compound  symmetry  system  functional  remark  atomic volume [Å³ per atom]  measured
BaPBiO$_{6}$  P312, #149  -  DFT (PBEsol)  -  15  -
V2Ga  Pnma  -  r2SCAN meta-GGA  -  14  -
Sc$_{4}$As$_{2}$Se$_{3}$  C2/m, #12  -  r2SCAN meta-GGA  -  23  -
Mn$_{3}$VGe$_{2}$C$_{2}$  P3m1, #156  -  DFT (PBEsol)  -  11  -
Ga2B2P3Sb  P3m1  -  r2SCAN meta-GGA  -  18  -
HfY$_{2}$CaN$_{4}$  P2/m, #10  -  r2SCAN meta-GGA  -  14  -
Sn$_{2}$AuGeTe$_{4}$  P2/m, #10  -  r2SCAN+rVV10  -  28  -
LaRh3Ge2  P63/mmc  -  r2SCAN meta-GGA  -  18  -
Ni$_{2}$RbS$_{3}$  R$\bar{3}$m, #166  -  r2SCAN meta-GGA  -  21  -
Ga$_{2}$SrO$_{4}$  P2$_{1}$/c, #14  -  r2SCAN meta-GGA  -  14  volume 14.42 Å³/atom (diffraction)
Nb$_{3}$TaP$_{3}$N  Cm, #8  -  DFT (PBEsol)  -  14  -
Al$_{2}$Ga$_{2}$In  C2/m, #12  -  r2SCAN meta-GGA  -  20  -
CuSb$_{2}$F$_{12}$  P$\bar{1}$, #2  -  r2SCAN+U+rVV10  -  13  -
AgYSrSe$_{3}$  Cmcm, #63  -  HISS  -  26  -
Mn$_{3}$Sc$_{2}$  Cmce, #64  -  r2SCAN meta-GGA  -  18  -
MgZrPtZn  F-43m  -  r2SCAN meta-GGA  -  17  -
V$_{2}$ZnO$_{6}$  C2/m, #12  -  HSE06 hybrid DFT  -  13  V2ZnO6 (C2): volume 11.07 Å³/atom (diffraction)
KO$_{2}$  C2/c, #15  -  r2SCAN meta-GGA  -  19  KO2 (I4/mmm): volume 18.16 Å³/atom (diffraction)
AuMoTi$_{2}$  P4/mmm, #123  -  vdW-DF-cx  -  16  -
Cu$_{2}$YSi  P3m1, #156  -  r2SCAN meta-GGA  -  17  -
RuSr$_{2}$IO$_{6}$  P$\bar{1}$, #2  -  r2SCAN meta-GGA  -  15  -
Sn$_{3}$Ti$_{3}$Ta$_{2}$Zr  Amm2, #38  -  DFT (PBEsol)  -  19  -
Pb$_{2}$SnPd$_{6}$Ca$_{3}$  Immm, #71  -  DFT (PBEsol)  -  19  -
MoSi2-type Al$_{2}$Os  -  -  BEEF-vdW  -  14  -
ScCm$_{2}$NbO$_{7}$  Imma, #74  -  r2SCAN meta-GGA  -  13  -
SnSeS  P3m1, #156  superlattice period 2 + 2  PBEsol+D3(BJ)  doubtful: it relaxed to a cell whose proportions differ from the given one's by over 8%  22  -
Hf$_{3}$N$_{4}$  C2/m, #12  -  SOGGA11  -  13  Hf3N4 (I-43d): volume 10.75 Å³/atom (diffraction)
Co$_{6}$MnP$_{4}$  P$\bar{6}$m2, #187  -  r2SCAN meta-GGA  -  11  -
Co$_{2}$TaTiSi$_{2}$  Amm2, #38  ε$_{biax}$ = -3.6% in the (010) plane  MS1  -  13  -
GaPtNi$_{2}$  P4/mmm, #123  -  r2SCAN meta-GGA  -  12  -
Cr$_{2}$Sr$_{2}$O$_{7}$  P$\bar{1}$, #2  -  r2SCAN+U  -  14  -
ZrGeO4  I41/a  -  r2SCAN meta-GGA  -  10  volume 10.41 Å³/atom (diffraction)